crystal	symmetry	case	method	remark	result	experiment
Nb5Ir4Au	P4/mmm	-	r2SCAN	-	volume 16.1 Å³/atom	-
Tl3InP2Bi2	C2	-	PET-OMAD-S (machine-learned potential)	-	formation energy 0.18 eV/atom	-
Hf3ZrO	Cm	-	r2SCAN	-	net magnetic moment 0.00 μB/atom	-
CoRh3O6	R3m	-	r2SCAN+U	-	volume 11.0 Å³/atom	-
LaRuSn	Pnma	-	r2SCAN	-	unscreened plasma energy of free electrons 3.27 eV; least unscreened plasma energy over polarisations 2.82 eV; lowest plasmon 13.36 eV; sunlight absorbed by an opaque piece 49 %; daylight through a 10 nm film 30 %; width of hyperbolic range 0.00 eV	-
TiAl3-type Pd3In	-	(110) in-plane biaxial strain of +2%	r2SCAN	-	lowest optical phonon at the zone centre (negative if imaginary) 122.9 cm⁻¹	-
AlV3O9	C2/c	-	r2SCAN+U	-	density 2.84 g/cm³; energy above competing phases 7 meV/atom	-
La2WO6	P2_12_12_1	-	HSE06	-	calculated least direct gap 4.93 eV; density 6.96 g/cm³; energy above competing phases -51 meV/atom	-
Be4Fe3RuSi4	Imm2	-	r2SCAN	doubtful: the gap is so narrow that the bands may be inverted	mean electron effective mass 1.28 m_e	-
baghdadite (Ca3ZrSi2O9)	-	Zr_{Si} center, Wyck. 4e, frac. coords 0.17 0.62 0.68, defect's lowest-energy growth limit	r2SCAN with HSE06 band edges	-	formation energy with Fermi level at valence band top (charge +3) 0.25 eV; formation energy with Fermi level at valence band top (charge 0) 2.18 eV; formation energy with Fermi level at valence band top (charge -1) 7.71 eV; formation energy with Fermi level at valence band top (charge -2) 13.64 eV; formation energy with Fermi level at valence band top (charge -3) 19.06 eV; formation energy with Fermi level at valence band top (charge -4) 25.28 eV	-
BaSr3Ti4O12	I4mm	-	r2SCAN	-	Frohlich mass (hole) 1.8 m_e; Frohlich mass (electron) 0.81 m_e	-
Ga3AlN4	Cm	N on Ga's site, site 2a at 0 0 0, in the growth that favours it most	r2SCAN with HSE06 band edges	-	formation energy with Fermi level in mid gap 8.75 eV	-
Ca3AsP	P2_1/c	-	r2SCAN+rVV10	without LO-TO splitting	highest zone-center phonon frequency 301 cm-1	-
GaAlS3	Cmc2_1	-	r2SCAN+rVV10	-	exfoliation energy 17.9 meV/Å²; exfoliation energy 38 meV/atom; layer ionisation energy 7.10 eV; layer electron affinity 3.71 eV	-
Hg2NiPoO6	R-3	-	r2SCAN+U	-	calculated band gap 0.00 eV	-
strontium zinc tungstate	P2_1/c	V_{O} center, 4e site (0.31, 0.24, 0.03)	r2SCAN with HSE06 band edges	The perfect crystal gains by a distortion that a defect or a carrier set off in another calculation, so it is probably unstable at 0 K, and these numbers are for the undistorted form	unpaired electrons (charge +2) 0.00; unpaired electrons (charge 0) 0.00; unpaired electrons (charge -1) 1	-
CsLuCr2O8	P-3m1	-	r2SCAN	-	calculated least direct gap 2.89 eV	-
ZnBeSi2N4	I-4	P_{Si} center, 2b site (0, 0, 0.5), under growth conditions most favorable to the defect	r2SCAN with HSE06 band edges	-	formation energy with Fermi level in mid gap -0.03 eV	-
Ra2GdNbO6	Fm-3m	-	r2SCAN	-	energy above hull 0.0 meV/atom; cohesive energy 6.33 eV/atom; density 8.34 g/cm³; formation energy with spin-orbit coupling -3.284 eV/atom	-
La3Cu2Al7	R-3m	-	r2SCAN	-	states at the Fermi level per eV per atom of its element (La 5d) 0.79; states at the Fermi level per eV per atom of its element (La 4f) 0.077; states at the Fermi level per eV per atom of its element (Cu 3d) 0.073; states at the Fermi level per eV per atom of its element (Al 3p) 0.30	-
HgZnSe2	Pmn21	at 300 K	r2SCAN+rVV10	-	median speed (heat carriers along the best direction) 1.2 km/s; median lifetime (heat carriers along the best direction) 3.8 ps	-
neodymium indate	P6_3cm	-	HSE06	4f levels left out	calculated band gap 3.60 eV	NdInO3 (Pnma): optical gap 4.13 eV (powder, diffuse reflectance)
SrF2(111) (Fm-3m)/Cs2O(0001) (R-3m)	-	-	r2SCAN+rVV10	-	work of separation 0.229 J/m²; shortest distance across 3.51 Å; interface dipole 0.321 eV	-
Rb3NaCe2Se6	C2/m	-	r2SCAN+rVV10	-	field gradient Vzz (Na) 0.32 ×10²¹ V/m²; field gradient's asymmetry (Na) 0.35; quadrupole coupling size (Na) 0.806 MHz; highest NQR line (Na) 0.412 MHz; field gradient Vzz (Ce) 3.83 ×10²¹ V/m²; field gradient's asymmetry (Ce) 0.10	-
Cu2Zn6Al	C2/m	-	r2SCAN	-	states at the Fermi level per eV per atom of its element (Cu 3d) 0.063; states at the Fermi level per eV per atom of its element (Zn 3d) 0.006; states at the Fermi level per eV per atom of its element (Al 3p) 0.31	-
RuCoCu	P-3m1	-	HSE06	-	density of states within about 0.2 eV of the Fermi level 0.334 states/eV per atom; spin polarisation near the Fermi level -18.28 %; largest spin moment on one atom 2.119 μB	-
Nb2Ni2In	P42/mnm	-	r2SCAN	-	reflectance (450 nm) 55 %; reflectance (550 nm) 57 %; reflectance (633 nm) 59 %; reflectance (650 nm) 59 %	-
NaSr3BiO6	R-3c	positive charge carriers (holes)	r2SCAN with spin–orbit coupling	-	Seebeck coefficient at 900 K (doping 1e+18 per cm³) 846 μV/K; Seebeck coefficient at 900 K (doping 1e+19 per cm³) 647 μV/K; Seebeck coefficient at 900 K (doping 1e+20 per cm³) 449 μV/K; Seebeck coefficient at 900 K (doping 1e+21 per cm³) 252 μV/K	-
2H-BaNiO3	P63/mmc	-3% uniaxial strain along [0001], other dimensions held	r2SCAN	-	lowest optical phonon at the zone centre (negative if imaginary) 64.02 cm⁻¹	-
RbNbAsO5Cl	P4/nmm	Mo substituting for Nb, 1 in 4	HSE06	-	lattice constant a 6.673 Å; lattice constant c 7.859 Å; mean distance from the doped site to its nearest neighbour 1.648 Å; change in volume per atom -0.773 %	-
Ti2CuSb3	P-4m2	-	r2SCAN+rVV10	-	density 7.44 g/cm³; energy above competing phases 69 meV/atom; cohesive energy 4.07 eV/atom; states at Fermi level 0.60 per eV per atom	-
Rb2Mn3Te4	Ibam	-	r2SCAN	without scattering by spins	lattice thermal conductivity along a at 300 K by the Boltzmann equation in r2SCAN 0.88 W/(m K); lattice thermal conductivity along b at 300 K by the Boltzmann equation in r2SCAN 0.83 W/(m K); lattice thermal conductivity along c at 300 K by the Boltzmann equation in r2SCAN 0.51 W/(m K); mean lattice thermal conductivity with one isotope of each element at 300 K by the Boltzmann equation in r2SCAN 0.74 W/(m K); lattice thermal conductivity in its best direction at 300 K by the Boltzmann equation in r2SCAN 0.88 W/(m K)	-